{"formula": "CaLi4SeS2", "sg": "R-3m, No. 166", "xc": "a learned potential, harmonic, on a structure that the potential relaxed and DFT didn't", "lowest optical phonon at Γ (negative if imaginary) by a learned potential [cm⁻¹]": 88, "highest phonon at Γ without the LO shift by a learned potential [cm⁻¹]": 446, "lowest phonon among the waves that double the cell (negative if imaginary) by a learned potential [cm⁻¹]": 59, "most imaginary phonon (negative, or 0 if there is none) by a learned potential [cm⁻¹]": 0, "top of the phonon spectrum by a learned potential [cm⁻¹]": 480, "mean phonon frequency by a learned potential [cm⁻¹]": 264}
{"formula": "RbCuSe", "sg": "Cmcm", "case": "element: Cu", "xc": "PET-OMAD, harmonic (on a structure that the potential relaxed and DFT didn't)", "lowest optical phonon at Γ (negative if imaginary) by a learned potential [cm⁻¹]": 26, "highest phonon at Γ without the LO shift by a learned potential [cm⁻¹]": 338, "lowest phonon among the waves that double the cell (negative if imaginary) by a learned potential [cm⁻¹]": 18, "most imaginary phonon (negative, or 0 if there is none) by a learned potential [cm⁻¹]": 0, "top of the phonon spectrum by a learned potential [cm⁻¹]": 342, "mean phonon frequency by a learned potential [cm⁻¹]": 109}
{"formula": "V2HfBaO8", "sg": "P-3m1, No. 164", "xc": "a learned potential, harmonic, on a structure that the potential relaxed and DFT didn't", "lowest optical phonon at Γ (negative if imaginary) by a learned potential [cm⁻¹]": 27, "highest phonon at Γ without the LO shift by a learned potential [cm⁻¹]": 995, "lowest phonon among the waves that double the cell (negative if imaginary) by a learned potential [cm⁻¹]": -40, "most imaginary phonon (negative, or 0 if there is none) by a learned potential [cm⁻¹]": -40, "top of the phonon spectrum by a learned potential [cm⁻¹]": 1028}
{"formula": "RbAsCl6", "sg": "R-3, No. 148", "xc": "PET-MAD, harmonic (on a structure that the potential relaxed and DFT didn't)", "lowest optical phonon at Γ (negative if imaginary) by a learned potential [cm⁻¹]": 43, "highest phonon at Γ without the LO shift by a learned potential [cm⁻¹]": 321, "lowest phonon among the waves that double the cell (negative if imaginary) by a learned potential [cm⁻¹]": 22, "most imaginary phonon (negative, or 0 if there is none) by a learned potential [cm⁻¹]": 0, "top of the phonon spectrum by a learned potential [cm⁻¹]": 351, "mean phonon frequency by a learned potential [cm⁻¹]": 167}
{"formula": "AcN", "sg": "P6_3/mmc, No. 194", "xc": "PET-MAD, harmonic (on a structure that the potential relaxed and DFT didn't)", "lowest optical phonon at Γ (negative if imaginary) by a learned potential [cm⁻¹]": 77, "highest phonon at Γ without the LO shift by a learned potential [cm⁻¹]": 349, "lowest phonon among the waves that double the cell (negative if imaginary) by a learned potential [cm⁻¹]": 36, "most imaginary phonon (negative, or 0 if there is none) by a learned potential [cm⁻¹]": 0, "top of the phonon spectrum by a learned potential [cm⁻¹]": 481, "mean phonon frequency by a learned potential [cm⁻¹]": 206}
{"formula": "Mg4KB3O9", "sg": "P2/c, No. 13", "xc": "a learned potential, harmonic, on a structure that the potential relaxed and DFT didn't", "lowest optical phonon at Γ (negative if imaginary) by a learned potential [cm⁻¹]": 53, "highest phonon at Γ without the LO shift by a learned potential [cm⁻¹]": 1431, "lowest phonon among the waves that double the cell (negative if imaginary) by a learned potential [cm⁻¹]": 30, "most imaginary phonon (negative, or 0 if there is none) by a learned potential [cm⁻¹]": 0, "top of the phonon spectrum by a learned potential [cm⁻¹]": 1453, "mean phonon frequency by a learned potential [cm⁻¹]": 519}
{"formula": "Cs2B4O7", "sg": "Fdd2", "xc": "a learned potential, harmonic, on a structure that the potential relaxed and DFT didn't", "lowest optical phonon at Γ (negative if imaginary) by a learned potential [cm⁻¹]": 26, "highest phonon at Γ without the LO shift by a learned potential [cm⁻¹]": 1478, "lowest phonon among the waves that double the cell (negative if imaginary) by a learned potential [cm⁻¹]": 9, "most imaginary phonon (negative, or 0 if there is none) by a learned potential [cm⁻¹]": 0, "top of the phonon spectrum by a learned potential [cm⁻¹]": 1478, "mean phonon frequency by a learned potential [cm⁻¹]": 595}
{"formula": "Zr2CS", "sg": "R3m, No. 160", "xc": "PET-MAD, harmonic (on a structure that the potential relaxed and DFT didn't)", "lowest optical phonon at Γ (negative if imaginary) by a learned potential [cm⁻¹]": 171, "highest phonon at Γ without the LO shift by a learned potential [cm⁻¹]": 528, "lowest phonon among the waves that double the cell (negative if imaginary) by a learned potential [cm⁻¹]": 91, "most imaginary phonon (negative, or 0 if there is none) by a learned potential [cm⁻¹]": 0, "top of the phonon spectrum by a learned potential [cm⁻¹]": 544, "mean phonon frequency by a learned potential [cm⁻¹]": 287}
{"formula": "chalcopyrite InAgTe2", "case": "element: Ag", "experiment": "highest zone-centre phonon = 168 cm⁻¹ (far-infrared reflectivity)", "xc": "PET-OMAD, harmonic (on a structure that the potential relaxed and DFT didn't)", "lowest optical phonon at Γ (negative if imaginary) by a learned potential [cm⁻¹]": 32, "highest phonon at Γ without the LO shift by a learned potential [cm⁻¹]": 166, "lowest phonon among the waves that double the cell (negative if imaginary) by a learned potential [cm⁻¹]": 29, "most imaginary phonon (negative, or 0 if there is none) by a learned potential [cm⁻¹]": 0, "top of the phonon spectrum by a learned potential [cm⁻¹]": 173, "mean phonon frequency by a learned potential [cm⁻¹]": 104}
{"formula": "YNiGa4", "sg": "Cmcm", "case": "element: Ni", "xc": "a learned potential, harmonic, on a structure that the potential relaxed and DFT didn't", "lowest optical phonon at Γ (negative if imaginary) by a learned potential [cm⁻¹]": 73, "highest phonon at Γ without the LO shift by a learned potential [cm⁻¹]": 281, "lowest phonon among the waves that double the cell (negative if imaginary) by a learned potential [cm⁻¹]": 41, "most imaginary phonon (negative, or 0 if there is none) by a learned potential [cm⁻¹]": 0, "top of the phonon spectrum by a learned potential [cm⁻¹]": 282, "mean phonon frequency by a learned potential [cm⁻¹]": 152}
{"formula": "Ba3Zr2TeO9", "sg": "P-3m1", "xc": "a learned potential, harmonic, on a structure that the potential relaxed and DFT didn't", "lowest optical phonon at Γ (negative if imaginary) by a learned potential [cm⁻¹]": -132, "highest phonon at Γ without the LO shift by a learned potential [cm⁻¹]": 780, "lowest phonon among the waves that double the cell (negative if imaginary) by a learned potential [cm⁻¹]": -168, "most imaginary phonon (negative, or 0 if there is none) by a learned potential [cm⁻¹]": -174, "top of the phonon spectrum by a learned potential [cm⁻¹]": 792}
{"formula": "V2ScB4C", "sg": "R-3m, No. 166", "xc": "PET-MAD, harmonic (on a structure that the potential relaxed and DFT didn't)", "lowest optical phonon at Γ (negative if imaginary) by a learned potential [cm⁻¹]": 198, "highest phonon at Γ without the LO shift by a learned potential [cm⁻¹]": 815, "lowest phonon among the waves that double the cell (negative if imaginary) by a learned potential [cm⁻¹]": 110, "most imaginary phonon (negative, or 0 if there is none) by a learned potential [cm⁻¹]": 0, "top of the phonon spectrum by a learned potential [cm⁻¹]": 817, "mean phonon frequency by a learned potential [cm⁻¹]": 470}